Calculated properties

r2SCAN run on film of AuAl2 on Ge(110) finished: interface energy = 0.89 J/m²
r2SCAN+SOC run on BeCd3S4 (No. 121) finished: valence split off energy = 0.059 eV, valence spin splitting = 0.00 meV, conduction spin splitting = 0.00 meV
r2SCAN run on Ba5Nb4O15 (P-3m1) finished: static dielectric constant = 73.3 [measured: static permittivity = 39 (powder, microwave resonator)]
r2SCAN+rVV10 run on Mg2Ba2P3 (No. 12) finished: electron mass (along b) = 0.28 m_e, electron mass (at 7° from the normal to the bc plane) = 1.1 m_e, electron mass (at 7° from c) = 3.0 m_e